Computed values

At the r2SCAN meta-GGA level, monoclinic NaNS2O4F2 (P21/c, No. 14) shows a volume of 14.4 Å³ per atom. In the lab, it shows a volume of 14.21 Å³/atom (113 K, diffraction).
At the r²SCAN+rVV10 level, cubic Ca4Ta6O19 (100) (I23, No. 197) (remark: about 1.0 eV less on a face of like energy) shows a surface semilocal electron affinity of 4.50 eV and a surface semilocal ionisation energy of 7.80 eV.
According to HSE06 + spin-orbit coupling, negative charge carriers (e⁻) in monoclinic Y4Te3Se2S2 (C2/m, No. 12) has a Seebeck coefficient at 600 K (doping 1e+18 per cm³) of -633 μV/K, a Seebeck coefficient at 600 K (doping 1e+19 per cm³) of -437 μV/K, a Seebeck coefficient at 600 K (doping 1e+20 per cm³) of -255 μV/K and a Seebeck coefficient at 600 K (doping 1e+21 per cm³) of -102 μV/K.
According to r²SCAN+rVV10, monoclinic KCrP2Se4S3 (C2, No. 5) has a mean electron effective mass of 4.20 electron masses.
At the r²SCAN+U level, langasite Ba3Fe3NbSi2O14 (remark: without LO-TO splitting) shows a highest zone-center phonon frequency of 987 cm⁻¹.
According to r²SCAN-L, substitutional vanadium on the Si site (site 1 of 3) in cubic Fe11Si5 (Pm-3m, No. 221) (20% V doping) has a density of states within about 0.4 eV of the Fermi level of 0.739 states/eV per atom, a spin polarisation near the Fermi level of 20.93 %, a net spin moment of the cell of 14.66 μB and a largest spin moment on one atom of 2.620 μB.
According to r²SCAN + spin-orbit coupling, hexagonal Ta3TeI7 (P63mc, No. 186) has a valence spin splitting of 0.00 meV, a conduction spin splitting of 0.00 meV and a conduction spin splitting coefficient α of 0.08 eV Å.
At the r2SCAN meta-GGA level, rhombohedral LiTiSn(PO4)3 (R3c, No. 161) shows an electrons per atom (filled shells, Ti 3d) of 1.9, a band centre from the valence band top (filled shells, Ti 3d) of -3.98 eV, an electrons per atom (filled shells, Sn 5s) of 0.6, a band centre from the valence band top (filled shells, Sn 5s) of -8.72 eV, an electrons per atom (filled shells, Sn 5p) of 0.9 and a band centre from the valence band top (filled shells, Sn 5p) of -6.04 eV.
According to r²SCAN+rVV10, cubic Rb2Pb2S3 (110) (I213, No. 199) has a surface energy of 0.28 J/m².
According to GGA-PBEsol, tetragonal Hf5Se4 (I4/m, No. 87) (remark: without LO-TO splitting) has a highest zone-center phonon frequency of 214 cm⁻¹.
According to r2SCAN meta-GGA, cubic Fe3Ge (Pm-3n, No. 223) has a states at the Fermi level of 0.33 per eV per atom.
At the TASK level, Sr4Li3AgTe4F4 (I-42m) shows a calculated smallest direct gap of 3.821 eV.